First-principles data

## AgAl$_{4}$ (R-3m, rhombohedral)
DFT (LDA) results
theoretical energy gap: 0.00 eV

## SrRu$_{2}$Sn$_{2}$B (P4/mmm, tetragonal)
DFT (r2SCAN) results
shear modulus of elasticity: 73.3 GPa
elastic modulus (E): 180 GPa
lateral contraction ratio ν: 0.23
crystal density: 7.79 g/cm^3
bulk modulus of elasticity: 104 GPa
universal anisotropic index: 0.52

## melt-quenched amorphous HfO$_{2}$–MgO–TiO$_{2}$ (71 mol% HfO$_{2}$, 16 mol% MgO, 13 mol% TiO$_{2}$)
r2SCAN+rVV10 results
remark: a learned potential made the glass
mass per unit volume: 8.197 g/cm^3
elastic modulus (E): 145.829 GPa
average cation coordination number: 6.137
avg. bond length: 2.081 angstrom
formation energy: -3.593 eV per atom

## AlN(10-10) covered by CuAl(10-1)
r2SCAN+rVV10 results
d$_{min}$ (film–substrate): 1.86 angstrom
potential step due to the interface dipole: 0.424 eV

## Na$_{2}$SrBiF (P4/mmm, tetragonal)
r2SCANh results
theoretical lowest direct band-gap energy E$_{dir}$: 1.425 eV

## RbGdTe$_{4}$ (P4/nbm, tetragonal)
hybrid DFT (HSE06) results
remark: doubtful: the k-points may have missed a band edge, or a crossing of bands
theoretical energy gap: 0.59 eV

## amorphous As13Te87
r2SCAN+rVV10 results
remark: a learned potential made the glass; its conductivities tend to be high
minimum thermal conductivity at 300 K (Cahill-Pohl model): 0.23 W/(m K)
Cahill–Pohl κ$_{min}$ in the high-temperature limit: 0.23 W/(m K)
longitudinal sound speed c$_{L}$: 2.14 km s⁻¹
transverse elastic wave velocity: 1.14 km s⁻¹

## zinc-blende AlAs (F-43m), electrons
HSE06 + spin-orbit coupling results
max. power factor/τ (Seebeck magnitude ≥ 100 μV/K, T = 900 K): 45 ×10¹⁰ W/(m K² s)

## Ag$_{2}$HgGeTe$_{2}$Se$_{2}$ (Fmm2, orthorhombic)
r2SCAN+rVV10 results
EFG V$_{zz}$ (Ag): 3.59 ×10²¹ V/m²

## F-43m InAs(110) on Immm LiC(011)
r2SCAN+rVV10 with HSE06 band edges results
hole barrier from InAs into LiC: 2.94 eV
electron barrier from LiC into InAs: -1.41 eV

## AuCl3 (P21/c), +1.5% biaxial strain in the (001) plane
r2SCAN+D3(BJ) results
remark: doubtful: two programs disagree under rev-vdW-DF2
b-axis lattice constant: 11.10 angstrom
observed: AuCl3 (P21/c): a = 6.57, b = 11.04, c = 6.44 Å (X-ray cell quoted from Acta Cryst. 11, on the paper's own axes)

## LiTl$_{2}$AgS$_{4}$ (I-4, tetragonal)
r2SCAN+rVV10 shifted to the HSE06 gap results
theoretical offset of the absorption onset above the band gap: 0.02 eV
photon energy at which the direct absorption coefficient reaches 10 μm⁻¹: 2.16 eV
linear absorption coefficient (direct transitions, 589 nm): 9.5 per μm
theoretical maximum power conversion efficiency of a 0.5 μm thick solar cell from direct absorption: 32.2 %